1. SrCuNiZn2 (Cmcm), in the SrNiAuZn2 lattice: r2SCAN meta-GGA lowest q = 0 optical phonon frequency ν_opt (minus sign if imaginary) 48.64 cm⁻¹
2. rock-salt gallium nitride (Fm-3m), (111) plane strained biaxially by -3%: DFT-LDA (remark: doubtful: the pseudopotential, basis or grid may have caused an error) lowest q = 0 optical phonon frequency ν_opt (minus sign if imaginary) 379.9 cm⁻¹
3. hawleyite (cadmium sulfide), +1% [001] uniaxial strain: r2SCAN meta-GGA lowest q = 0 optical phonon frequency ν_opt (minus sign if imaginary) 226.4 cm⁻¹, average lattice thermal conductivity at 300 K 15.40 W m⁻¹ K⁻¹, lattice thermal conductivity perpendicular to the c axis at 300 K 15.33 W m⁻¹ K⁻¹, c-axis κ_lat at 300 K 15.53 W m⁻¹ K⁻¹, κ_l,avg (300 K, no isotope scattering) 16.23 W m⁻¹ K⁻¹ [experiment: CdS (phase not stated): thermal conductivity = 20 W/(m K) (along c, 300 K, impurities at least 1e16 cm-3); unstrained CdS (P63mc): thermal conductivity = 20 W/(m K) (283 K, handbook value); unstrained CdS (greenockite, P63mc): thermal conductivity = 14 W/(m K) (in the basal plane)]
4. calcium trisulfide (CaS3) (Aea2): r2SCAN+D3(BJ)-ATM lowest q = 0 optical phonon frequency ν_opt (minus sign if imaginary) -48.12 cm⁻¹
5. tantalum digermanide (TaGe2) (P6222), 20 GPa: DFT (PBEsol) lowest q = 0 optical phonon frequency ν_opt (minus sign if imaginary) 79.99 cm⁻¹
6. TlNa2Bi (Pmmn): SG4 lowest q = 0 optical phonon frequency ν_opt (minus sign if imaginary) 33.68 cm⁻¹
7. NaAgS (Cmme): DFT (PBEsol) lowest q = 0 optical phonon frequency ν_opt (minus sign if imaginary) 34.27 cm⁻¹
8. CaScLi2Ga2 (P-3m1), (0001) plane strained biaxially by +3%: PET-OMat-S (machine-learned potential) lowest q = 0 optical phonon frequency ν_opt (minus sign if imaginary) 73.52 cm⁻¹
9. NbMo5PtAl (Pmm2): DFT (PBEsol) lowest q = 0 optical phonon frequency ν_opt (minus sign if imaginary) 120.5 cm⁻¹, electron-phonon coupling constant λ 0.647, electron mean free path (EMFP) at 300 K 2.317 nm
10. ordered Ge0.875Si0.125 (P-4m2): rev-vdW-DF2 lowest q = 0 optical phonon frequency ν_opt (minus sign if imaginary) 64.98 cm⁻¹
11. TiZn2Si (P4/mmm), +2% biaxial strain in the (001) plane, other dimensions held: SOGGA lowest q = 0 optical phonon frequency ν_opt (minus sign if imaginary) 151.5 cm⁻¹
12. SbTe5 (P2/m): DFT-LDA lowest q = 0 optical phonon frequency ν_opt (minus sign if imaginary) 30.73 cm⁻¹